Computed values

formula  symmetry  case  method  volume [Å³ per atom]  lab value
InGaSe2S  Cc  -  r²SCAN  26.6  -
Pd$_5$FeLi$_4$  P4/mmm, tetragonal  -  r²SCAN  13.2  -
K2CrMnAs2  Pccm  -  r²SCAN  24.8  -
CoSr$_2$H$_6$  Fm$\bar{3}$m, cubic  -  r²SCAN  11.2  -
Co$_2$GeO$_6$  C2/m, monoclinic  -  r²SCAN  9.4  -
RaBa2WO6  I4/m  -  r²SCAN  17.4  -
hexagonal La$_2$O$_2$S  -  biaxially strained by +1.6% in the (0001) plane  LAK  20.8  unstrained La2O2S (P-3m1): volume = 19.70 Å³/atom (diffraction)
Y$_2$AsO$_4$N$_3$  P$\bar{1}$, triclinic  -  r2SCAN+rVV10  14.5  -